First-principles data

| crystal | space group | system | functional | result | experiment |
|---|---|---|---|---|---|
| CoHg₃O₂F₆ | R3̄m, no. 166 | - | r2SCAN+rVV10 | maximum local magnetic moment 0.57 μB; μ0M 0.01 T; magnitude of the spin polarization at the Fermi level 19 %; energy of the lowest non-ferromagnetic order relative to the ferromagnetic state -18 meV per magnetic atom | - |
| VFe₃O₆ | R3, no. 146 | gap: HSE06, wavelength: 589, thickness: 500 | r2SCAN+U | calculated Kane parameter Ep for the transition across the lowest direct bandgap 0.07 eV | - |
| LiYSe2 | R-3m | - | PBEsol | formation energy -1.72 eV atom⁻¹ | - |
| NpCo2 | R3m | - | r2SCAN | shear elastic modulus 41 GPa; tensile modulus 109 GPa | - |
| YLa₂H₆F₃ | R3̄m, no. 166 | - | PBEsol | static dielectric constant κ 14.2 | - |
| Fe₆Li₅P₆ | Cmm2, no. 35 | - | r2SCAN | magnetic moment per atom 0.00 Bohr magnetons per atom | - |
| BN | P6̄m2, no. 187 | -3% biaxial strain in the (0001) plane, other dimensions held | GFN1-xTB (tight binding) | calculated band gap 4.21 eV | unstrained BN (P-6m2): optical gap 6.04 eV (deep-UV cryogenic micro-photoluminescence of the exciton) |
| Si: silicon with 2 O and 1 H added, in charge state −1, structure 1cad30 | - | - | PBEsol | total energy change from the initial state -0.06 eV | - |
| FeMn₂LiF₈ | P1̄, no. 2 | start: r²SCAN | G₀W₀@r2SCAN | exchange splitting of the conduction band minimum from G0W0 on top of r2SCAN 3.59 eV; energy separation between the spin-up and spin-down valence band maxima in single-shot GW starting from r2SCAN 2.07 eV | - |
| Hg₂Sb₃Br | C2/c, no. 15 | - | r2SCAN+rVV10 | static dielectric constant κ 21.3 | - |
| MnSe | P-3m1 | - | r2SCAN | ρ 4.38 g/cm^3; formation energy ΔEcp relative to the most competing phases 42 meV per atom; cohesive energy 3.78 eV atom⁻¹ | MnSe (Fm-3m): density 5.45 g/cm³; MnSe (α, Fm-3m): cohesive energy 697.9 kJ/mol (0 K, mass spectrometry) |
| defect chalcopyrite In₂HgTe₄ | - | - | PBE | hole conductivity effective mass (directional harmonic mean) 0.142 m₀ | - |